Simulation summary

formula & space group & case & observed & method & theoretical E_gap [eV] \\
\hline
WMo & Cmmm & +0.8% uniaxial strain along [001] & - & AM05 & 0.00 \\
tetragonal iron disilicide & - & +1.5% uniaxial strain along [100] & FeSi2 (β, Cmce): band gap 0.83 eV (single crystal, indirect, p-type, extrapolated to 0 K, exciton binding energy of 12.6 meV assumed, optical absorption) & DFT (PBEsol) & 0.00 \\
(HF)3(NF3) & R3 & - & - & hybrid DFT (HSE06) & 9.11 \\
BaSc2ZrSe6 & R-3 & - & - & hybrid DFT (HSE06) & 1.75 \\
SiTeS & I2_12_12_1 & - & - & hybrid DFT (HSE06) & 1.95 \\
Sr2Cd3O5 & R3m & - & - & hybrid DFT (HSE06) & 2.03 \\
K2(NO3)(N3) & Amm2 & - & - & hybrid DFT (HSE06) & 2.98 \\
KLaHf2O6 & Amm2 & - & - & GW (G0W0@PBEsol) & 5.38 \\
ZrMoTi6S16 & Immm & - & - & hybrid DFT (HSE06) & 0.00 \\
TlBaI3 & Cmcm & - & - & DD-r2SCANH with spin-orbit coupling & 4.58 \\
AcTaO4 & C2/c & - & - & DFT (r2SCAN) & 4.84 \\
BaTi2N2Se2 & Immm & - & - & GW (G0W0@r2SCAN) & 1.03 \\
LaRu2 & Fd-3m & on the lattice of LaAl2 & unstrained LaRu2 (Fd-3m): band gap 0 eV (a metal, no gap) & DFT (PBE) & 0.00 \\
Pd & Fm-3m & (110) surface, 8.2 Å film & bulk Pd (Fm-3m): band gap 0 eV (a metal, no gap) & DFT (PBEsol) & 0.00 \\
BeCo2O4 & Fd-3m & - & - & DFT (r2SCAN) & 1.78 \\
NaCl-type strontia & - & +2.25% biaxial strain in the (001) plane, other dimensions held & unstrained SrO (Fm-3m): band gap 6.0 eV & GW (G0W0@PBE) & 4.84 \\